Simulation summary

When Pd2ZrSe3 (P21/m) is calculated with r2SCAN+rVV10, the energy above the ground-state hull is 149 meV atom⁻¹, the cohesive energy Ec is 4.61 eV atom⁻¹, the electronic DOS g(EF) is 0.63 per eV per atom, the band value of the electronic specific heat coefficient is 8.94 mJ/(mol K²) and the ρ_calc is 6.86 g cm⁻³.
We ran PBEsol+DMFT on NbIr2Co (P4/mmm) and found that its linear specific heat coefficient γ is 5.312 mJ/(mol K²).
When Pt5Al (Cmmm) is calculated with r²SCAN, the energy above the ground-state hull is 6 meV atom⁻¹, the cohesive energy Ec is 5.82 eV atom⁻¹, the electronic DOS g(EF) is 0.86 per eV per atom, the band value of the electronic specific heat coefficient is 12.24 mJ/(mol K²), the ρ_calc is 18.58 g cm⁻³ and the formation energy with SOC is -0.471 eV atom⁻¹.
When La3Gd5O12 (I212121) is calculated with r²SCAN, the isochoric molar heat capacity at 50 K is 82 J/(mol K), the isochoric molar heat capacity at 100 K is 204 J/(mol K), the isochoric molar heat capacity at 200 K is 358 J/(mol K), the isochoric molar heat capacity at 298 K is 422 J/(mol K), the isochoric molar heat capacity at 600 K is 478 J/(mol K) and the isochoric molar heat capacity at 1000 K is 490 J/(mol K).
When YCoRu2C (P4/mmm) is calculated with r²SCAN, the energy above the ground-state hull is 74 meV atom⁻¹, the cohesive energy Ec is 5.99 eV atom⁻¹, the electronic DOS g(EF) is 0.40 per eV per atom, the band value of the electronic specific heat coefficient is 4.75 mJ/(mol K²) and the ρ_calc is 8.86 g cm⁻³.
When Hf4CO (P21/c) is calculated with r2SCAN, quasi-harmonic to first order, at constant pressure, with the electrons' part, if any, the constant-pressure heat capacity Cp at 300 K computed with the r2SCAN functional is 132.0 J/(mol K).
We ran PBEsol+DMFT on CoPtSi (F-43m) and found that its linear specific heat coefficient γ is 4.308 mJ/(mol K²).
When HfNbBN (R3m) is calculated with PBEsol+DMFT, the linear specific heat coefficient γ is 3.764 mJ/(mol K²).
We ran r²SCAN on CaIn2Ga (P4/mmm) and found that its energy above the ground-state hull is 111 meV atom⁻¹, its cohesive energy Ec is 2.79 eV atom⁻¹, its electronic DOS g(EF) is 0.39 per eV per atom, its band value of the electronic specific heat coefficient is 3.72 mJ/(mol K²) and its ρ_calc is 5.93 g cm⁻³.
When La2IrCu3 (Fmmm) is calculated with r²SCAN, the energy above the ground-state hull is 35 meV atom⁻¹, the cohesive energy Ec is 4.79 eV atom⁻¹, the electronic DOS g(EF) is 0.57 per eV per atom, the band value of the electronic specific heat coefficient is 7.98 mJ/(mol K²), the ρ_calc is 8.77 g cm⁻³ and the formation energy with SOC is -0.342 eV atom⁻¹.
When Ba6AuAs2N (P21/c) is calculated with r2SCAN+rVV10, the energy above the ground-state hull is 80 meV atom⁻¹, the cohesive energy Ec is 3.76 eV atom⁻¹, the electronic DOS g(EF) is 0.21 per eV per atom, the band value of the electronic specific heat coefficient is 5.0 mJ/(mol K²), the ρ_calc is 5.63 g cm⁻³ and the formation energy with SOC is -0.950 eV atom⁻¹.
In the lab, LuCoC2 (Amm2) shows a Sommerfeld coefficient of 5.92 mJ/(mol K²) (from 1.7 to 7.7 K, from the heat capacity, on a single crystal). We ran PBEsol+DMFT on LuCoC2 (P4/nmm) and found that its linear specific heat coefficient γ is 2.136 mJ/(mol K²).